Calculated properties

| Crystal | Symmetry | Theory | Remark | Result | measured |
|---|---|---|---|---|---|
| hexagonal La2O3 | P-3m1 | PET-MAD-S 1.6 (machine-learned potential) | - | mean atomic volume 16 Å^3/atom | La2O3 (Ia-3): volume 18.62 Å³/atom (diffraction) |
| tetragonal NbRuRhAl | P4mm, no. 99 | PET-OMat-S (machine-learned potential) | without LO-TO splitting | highest optical phonon frequency at Γ 341 cm-1 | - |